Simulation summary

| crystal | symmetry | system | experiment | theory | remark | result |
|---|---|---|---|---|---|---|
| Sc₂O₂Se | No. 164 | - | - | SevenNet-0 (machine-learned potential) | - | heat of formation -2.97 eV/atom |
| CeZn₁₁ | No. 141 | - | volume = 16.24 Å³/atom (293 K, diffraction) | r²SCAN | - | V/N 15.6 Å³/atom |
| RbTlPtF₆ | No. 149 | - | - | r²SCAN | - | heat of formation -2.05 eV/atom |
| SrScB₁₂ | No. 123 | - | - | r²SCAN | - | heat of formation -0.39 eV/atom |
| ZnMn₂O₈ | No. 147 | - | - | r2SCAN+rVV10 | - | electric field gradient V_zz at Zn -0.25 ×10²¹ V/m²; Zn quadrupolar asymmetry parameter η_Q 0.00; Zn NQCC (absolute value) 0.726 MHz; frequency of the uppermost Zn NQR line 0.218 MHz; electric field gradient V_zz at Mn -1.06 ×10²¹ V/m²; Mn quadrupolar asymmetry parameter η_Q 0.00 |
| Ir₄Bi₄SeS₃ | No. 146 | - | - | HSE06 | - | V/N 19.7 Å³/atom |
| C₁₂H₁₀Cl₂N₂S₂ | No. 9 | - | - | r2SCAN+rVV10 | - | C44 4.4 GPa; C55 4.8 GPa; C66 10.7 GPa; C15 1.1 GPa; C25 -0.6 GPa; C35 -1.2 GPa |
| UO₂Br | No. 63 | +0.8% uniaxial deformation along [100] | - | B3PW91 | doubtful | calculated energy band gap 2.55 eV |